Crystal; Symmetry; Case; Theory; Remark; Result; measured
I4/mmm Ba4As2O(101) on Fm-3m MgO(100); -; -; r2SCAN+rVV10 with HSE06 band edges; -; "valence offset (film less substrate) 3.11 eV; conduction offset (film less substrate) -2.45 eV"; -
rhombohedral Bi4Te3(10-14) covered by hexagonal SrAgP(0001); -; -; r2SCAN+rVV10; -; "work of separation 1.32 J/m²; shortest distance across 2.65 Å; interface dipole 0.16 eV"; -
Cs2Ga2SeTe3; C2; -; LDA; -; electron effective mass 0.30 electron masses; -
cupromolybdite (Cu3Mo2O9); -; -; r²SCAN; -; bulk modulus 57 GPa; -
CoO10P2Ti2; P2_1/c, #14; -; r2SCAN+U; -; "elastic constant (C44) 69.1 GPa; elastic constant (C55) 57.2 GPa; elastic constant (C66) 73.6 GPa; elastic constant (C15) 30.5 GPa; elastic constant (C25) 19.3 GPa; elastic constant (C35) 15.6 GPa"; -
Cu2In5Sr; Immm, #71; -; r²SCAN; -; "electrons per atom (filled shells, Cu 3d) 9.7; band centre from the Fermi level (filled shells, Cu 3d) -3.47 eV; electrons per atom (filled shells, In 5s) 1.2; band centre from the Fermi level (filled shells, In 5s) -5.66 eV; electrons per atom (filled shells, In 5p) 2.3; band centre from the Fermi level (filled shells, In 5p) -3.33 eV"; -
Ti3V2O9; C2/c; at 300 K; r2SCAN+U; -; "frequency below which heat is carried in 100 nm grains (50%) 104 cm-1; frequency below which heat is carried in 100 nm grains (90%) 273 cm-1"; -
CdNa2S4U; P2/m, #10; -; r²SCAN; -; hole mass (along b) 0.80 m_e; -
Ir6Mg5Si; Immm, #71; -; r²SCAN; -; "mean Bader basin volume (Mg) 4.7 Å³; mean Bader basin volume (Ir) 23.1 Å³; mean Bader basin volume (Si) 9.2 Å³"; -
BaSi2; P4332; +1% uniaxial strain along [001]; PBEsol; -; volume 24.7 Å³ per atom; unstrained BaSi2 (P-3m1): volume = 25.20 Å³/atom (diffraction)
trifluorosulfonium tetrafluoroborate; Cmc2_1, #36; -; r2SCAN+rVV10; -; volume 14.7 Å³ per atom; (SF3)(BF4) (Pnma): volume = 13.77 Å³/atom (diffraction)
TaW3; P4/mmm; -; PET-MAD-S 1.6 (machine-learned potential); -; lowest optical phonon at the zone centre (negative if imaginary) 129.5 cm⁻¹; -
Ag2PbTe3; Imm2; -; LDA; -; volume 32.6 Å³ per atom; -
ω-titanium; -; -; r²SCAN; -; bulk modulus 119 GPa; bulk modulus = 107 GPa (equation of state from high pressure-temperature diffraction)
perovskite CaSnO3(001) covered by cubic TaC(100); -; -; r2SCAN+rVV10; this method failed a lab check: work of separation; work of separation 2.28 J/m²; -
N2O3Zr3; Cmcm, #63; native nitrogen interstitial; r2SCAN with HSE06 band edges; further charges may be stable; "zero phonon line (electron capture at charge 0) 2.10 eV; relaxation energy (electron capture at charge 0) 0.98 eV; mean phonon energy (electron capture at charge 0) 75 meV; lower bound on the Huang Rhys factor (electron capture at charge 0) 13.1; classical barrier to nonradiative capture (electron capture at charge 0) 0.32 eV; emission peak if radiative (electron capture at charge 0) 1.12 eV"; -
tetragonal CsAuCl3 perovskite; I4/mmm; holes; r2SCAN + SOC; The undoped crystal's own electrons and holes change the coefficient by 10 μV/K or more up to 10¹⁸ per cm³ at 600 K and up to 10¹⁹ at 900 K, and the second set's often at heavier doping and lower temperature too. Those values, of which some even have their sign reversed, hang on the gap, and on giving electrons and holes the same relaxation time. r2SCAN usually makes a gap too narrow. HSE06 gives these bands a gap of 0.94 eV; "Seebeck coefficient at 900 K (doping 1e+18 per cm³) -8 μV/K; Seebeck coefficient at 900 K (doping 1e+19 per cm³) 214 μV/K; Seebeck coefficient at 900 K (doping 1e+20 per cm³) 250 μV/K; Seebeck coefficient at 900 K (doping 1e+21 per cm³) 87 μV/K"; -
scheelite SrWO4; I41/a; bands: hse06, direction: fastest, kelvin: 300, field: 300, length: 50, screening: 0.046; ensemble Monte Carlo (on r2SCAN's valleys corrected by HSE06, with an input set by hand); with an input chosen by hand; electron mobility along the field by Monte Carlo 8 cm²/(V s); -
GeMn2Si; P2_1, #4; double counting: fixed, bands: pbesol, kelvin: 600; PBEsol+DMFT at 600 K with a fixed double counting, paramagnetic; -; "paramagnet's gap by DMFT 0.0 eV; mass enhancement by DMFT 2.08; electronic heat capacity coefficient γ by DMFT, per formula unit 27.7 mJ/(mol K²); paramagnet's largest lasting local moment along one axis by DMFT 0.90 μB; largest instantaneous local moment along one axis by DMFT 2.08 μB"; -
Au8ZnAl2; C2/m; -; r²SCAN; -; volume 17.4 Å³ per atom; -
CaMgP4Si2; I-4, #82; -; r²SCAN; -; "hole mass (in the ab plane) 1.0 m_e; hole mass (along c) 0.33 m_e"; -
Cs8K8Pb15RhCl48; P-1; -; r2SCAN+rVV10; the magnetic order is undecided; "largest atomic moment 0.73 μB; magnetisation 0.00 T; lead of parallel spins over the best other order 0.0 meV per magnetic atom"; -
Pd5SnTi; P4/mmm, #123; -; r²SCAN; -; formation energy -0.57 eV per atom; -
Au7Sb(100) slab; Fm-3m, #225; -; r²SCAN; -; surface energy 0.58 J/m²; -
Al2Se3; Cc; Se vacancy, site 4a at 0.36 0.41 0.12, in the growth that favours it most; r2SCAN with HSE06 band edges; further charges may be stable; formation energy with Fermi level in mid gap 1.47 eV; -
C6H12Cl2CuN4O4; P21/c; -; r2SCAN+rVV10; -; site moments (Cu) 0.71 μB; -
amorphous Al61B39 oxide; -; -; r2SCAN+rVV10; a learned potential made the glass; "harmonic heat capacity (100 K) 0.256 J/(g K); harmonic heat capacity (150 K) 0.428 J/(g K); harmonic heat capacity (200 K) 0.582 J/(g K); harmonic heat capacity (250 K) 0.712 J/(g K); harmonic heat capacity (300 K) 0.820 J/(g K); harmonic heat capacity (400 K) 0.980 J/(g K)"; -
MoPt2V; Cmmm, #65; -; r²SCAN; -; "electrons per atom (filled shells, V 3d) 3.8; band centre from the Fermi level (filled shells, V 3d) -1.83 eV; electrons per atom (filled shells, Mo 4d) 5.3; band centre from the Fermi level (filled shells, Mo 4d) -2.83 eV; electrons per atom (filled shells, Pt 5d) 8.8; band centre from the Fermi level (filled shells, Pt 5d) -4.35 eV"; -
Cl2FRbSn; P2_1/m, #11; -; r2SCAN+rVV10; -; "field gradient Vzz (Rb) 1.19 ×10²¹ V/m²; field gradient's asymmetry (Rb) 0.92; quadrupole coupling size (Rb) 3.84 MHz; highest NQR line (Rb) 2.17 MHz; field gradient Vzz (Sn) -19.3 ×10²¹ V/m²; field gradient's asymmetry (Sn) 0.18"; -
Bi2MgTe4; R-3m, #166; -; HSE06 + SOC; -; "undoped Seebeck coefficient (300 K) -136 μV/K; undoped Seebeck coefficient (600 K) -107 μV/K; undoped Seebeck coefficient (900 K) -85 μV/K"; -
Pnna BiTaO4(010) on F-43m BN(110); -; -; r2SCAN+rVV10; -; "work of separation 0.328 J/m²; shortest distance across 2.97 Å; interface dipole -0.379 eV"; -
NaTl2Ni2F7; I4/mmm; -; r2SCAN+U; -; "mean Bader basin volume (Na) 9.7 Å³; mean Bader basin volume (Tl) 27.2 Å³; mean Bader basin volume (Ni) 8.3 Å³; mean Bader basin volume (F) 13.5 Å³"; -